DFT results

| crystal | symmetry | case | method | remark | result | measured |
|---|---|---|---|---|---|---|
| orthorhombic silver indium sulfide | - | - | DFT-r2SCAN | - | theoretical Eg 0.96 eV | band gap 1.94 eV (powder, diffuse reflectance) |
| Ti2Pt2Se5Te3 | P3m1, No. 156 | V_Se^0 center (site 1 of 5), simulation box of 36 atoms | PBEsol+DMFT | - | maximum PM-phase persistent d-shell moment 0.512 μ_B; largest instantaneous d-shell magnetic moment 1.572 μ_B | - |
| hexagonal lanthanum oxide | - | bromine interstitial migration, singly negative | DFT-HSE06 | - | migration energy in the (0 0 1) plane 0.93 eV | - |
| Y2Ir2In | Immm, No. 71 | under biaxial strain of +3% in the (100) plane | DFT-HSE06 | - | theoretical Eg 0.00 eV | - |
| Zn2Te3O7(TeO3) | Pnma, No. 62 | - | DFT-r2SCAN | - | electric field gradient Vzz at Zn -3.46 ×10²¹ V/m²; EFG asymmetry parameter η at the Zn site 0.63; Zn quadrupolar coupling magnitude 10.2 MHz; maximum zinc nuclear quadrupole resonance (NQR) frequency 2.86 MHz | - |
| W2MoGe2Si4 | I4mm, No. 107 | - | DFT-r2SCAN | - | electronic DOS in a window of about ±0.4 eV centered on the Fermi energy 0.136 states/eV per atom | - |
| C3H16N2O8P2 | C2/c | - | r2SCAN + spin-orbit coupling | - | VB spin splitting 0.00 meV; linear-in-k valence-band spin-splitting parameter 0.00 eV Å; spin-orbit-induced spin splitting in the conduction band 0.00 meV; k-linear conduction-band spin-splitting coefficient 0.00 eV Å | - |
| ordered Sc0.25Ga0.75N | Cm, No. 8 | - | DFT-r2SCAN | - | 3d-projected electron count per Sc site in the occupied bands 1.4; scandium 3d band centre (filled states only, valence band top at zero) -2.01 eV; 4s-projected electron count per Ga site in the occupied bands 0.8; gallium 4s band centre (filled states only, valence band top at zero) -6.95 eV; 4p-projected electron count per Ga site in the occupied bands 1.0; gallium 4p band centre (filled states only, valence band top at zero) -3.26 eV | - |
| BaY2O4 | Cmcm | at 600 K | DFT-r2SCAN | - | 100 × F_cubic/F_harmonic at classical thermal displacements 22; four-phonon percentage of the total scattering rate of heat-carrying phonons 11; percentage of κ_lat carried by phonon coherences 13 | - |
| Sc6Sn2O | Fm-3m, No. 225 | - | DFT-r2SCAN | - | Sc-projected spin moment magnitude from a calculation with spin-orbit coupling 0.35 μ_B; total spin magnetic moment with spin-orbit coupling 4.62 μB per formula unit | - |
| calcite-type iron borate | - | - | r2SCAN+U | the highest of several in any direction; with HSE06's ε∞ | zone-centre longitudinal optic mode frequency 1377 1/cm | - |
| Ba5P3H | P6_3/mcm, No. 193 | - | r2SCAN+rVV10 | - | Bader partial charge averaged over Ba sites 1.28 e; Bader partial charge averaged over P sites -1.87 e; Bader partial charge averaged over H sites -0.75 e | - |